When fcc Hf is calculated with optB88-vdW, the volume is 22 Å³ per atom. In experiments on Hf (P63/mmc), the volume is 22.35 Å³/atom (diffraction).
We ran r2SCAN on rhombohedral Y2Al5C5 (yttrium aluminum carbide) in R3m, no. 160 and found that its net magnetic moment is 0.0 μB per atom.